DFT (r2SCAN) gives AgAlY2 (space group Fm-3m) a mean atomic volume of 24.1 A^3/atom.
SevenNet-l3i5 (machine-learned potential) gives Co3Ni7PdPt (space group Pmmm) a mean atomic volume of 11.8 A^3/atom.
GAM gives Ga2IrRu (space group P4/mmm) a mean atomic volume of 13.9 A^3/atom.
rev-vdW-DF2 predicts that NbS2Se2Sn (space group P-3m1) has a mean atomic volume of 22.2 A^3/atom.
DFT (r2SCAN) gives AuNi3Sn6 (space group R-3m) a mean atomic volume of 19.9 A^3/atom.
DFT (r2SCAN) gives Be8Ge3P16RuSi4 (space group I-4) a mean atomic volume of 17.0 A^3/atom.
DFT (r2SCAN) predicts that Y2Ir3Zn (space group R-3m) has a mean atomic volume of 17.7 A^3/atom.
r2SCAN+U predicts that Cu2CmO4 (space group I41/a) has a mean atomic volume of 11.5 A^3/atom.
In the lab, BaMo4Nd2O16 (C2/c) shows a volume of 14.38 Å³/atom (diffraction). DFT (r2SCAN) gives BaMo4Nd2O16 (space group C2/c) a mean atomic volume of 14.5 A^3/atom.
DFT (PBEsol) gives MgPb3SeTe3 (space group Amm2) a mean atomic volume of 30.7 A^3/atom.
DFT (PBEsol) gives AlAsLaP (space group P-4m2) a mean atomic volume of 28.3 A^3/atom.
DFT (r2SCAN) predicts that AuIn7 (space group Fm-3m) has a mean atomic volume of 24.7 A^3/atom.
DFT (r2SCAN) predicts that RhPt9Ga2 (space group P4/mmm) has a mean atomic volume of 15.0 A^3/atom.
DFT (r2SCAN) gives Ti2ZnZr3 (space group P4/mmm) a mean atomic volume of 20.0 A^3/atom.
Experiment gives Ba2Nb2TeO10 (Pbca) a volume of 14.90 Å³/atom (diffraction). DFT (r2SCAN) predicts that Ba2Nb2TeO10 (space group Pbca) has a mean atomic volume of 15.1 A^3/atom.
r2SCAN+rVV10 predicts that Pb3Se5Sn2 (space group Immm) has a mean atomic volume of 28.1 A^3/atom.
MACE-MPA-0 (machine-learned potential) predicts that NbCrB2 (space group Pm) has a mean atomic volume of 10.1 A^3/atom.
DFT (r2SCAN) gives Ca3O5Zr (space group C2/m) a mean atomic volume of 14.9 A^3/atom.
r2SCAN+rVV10 predicts that Br3CuFr (space group I4/mmm) has a mean atomic volume of 30.4 A^3/atom.
DFT (r2SCAN) gives Rh4Zr3 (space group R-3) a mean atomic volume of 17.0 A^3/atom.
DFT (r2SCAN) predicts that CoFe3N4 (space group Pmm2) has a mean atomic volume of 9.3 A^3/atom.
r2SCAN+U gives Hf2NiO6Sr (space group P21) a mean atomic volume of 12.0 A^3/atom.
DFT (r2SCAN) gives Sr5Ru3 (space group P321) a mean atomic volume of 44.5 A^3/atom.
Experimentally, Ni3S4 (Fd-3m) has a volume of 16.05 Å³/atom (diffraction). OFR2 predicts that polydymite (trinickel tetrasulfide) has a mean atomic volume of 14.7 A^3/atom.